CsMgPO4 [Pnma]
functional: DFT-HSE06
calculated direct band gap: 6.29 eV
calculated band gap in the presence of spin-orbit coupling: 6.30 eV

TlLuO3 [P63cm]
functional: DFT-HSE06
calculated direct band gap: 2.40 eV
density: 9.89 g/cm³
ΔE vs. competing phases: 28 meV atom⁻¹

TlInP2Se6 [P-1], geometry from r2SCAN plus rVV10 nonlocal correlation
functional: G₀W₀@r²SCAN
calculated direct band gap: 2.60 eV

NaScSe2 [R-3m]
functional: DFT-HSE06
calculated direct band gap: 3.05 eV
calculated band gap in the presence of spin-orbit coupling: 2.05 eV

MgTaNbO4 [Pmma]
functional: DFT-HSE06
calculated direct band gap: 2.20 eV
density: 7.77 g/cm³
ΔE vs. competing phases: 35 meV atom⁻¹

Cu2CdSnTe3Se [Cm]
functional: DFT-HSE06
calculated direct band gap: 0.65 eV
calculated band gap in the presence of spin-orbit coupling: 0.49 eV

paraelectric BaAl2O4
functional: DFT-HSE06
calculated direct band gap: 5.77 eV
calculated band gap in the presence of spin-orbit coupling: 5.61 eV
measured: BaAl2O4 (P63): band gap 5.8 eV (approximate), optical gap 6.5 eV (roughly, at 10 K, by ultraviolet excitation spectroscopy, on a powder)

CsAg2MnCl6 [P-1]
functional: DFT-HSE06
calculated direct band gap: 0.09 eV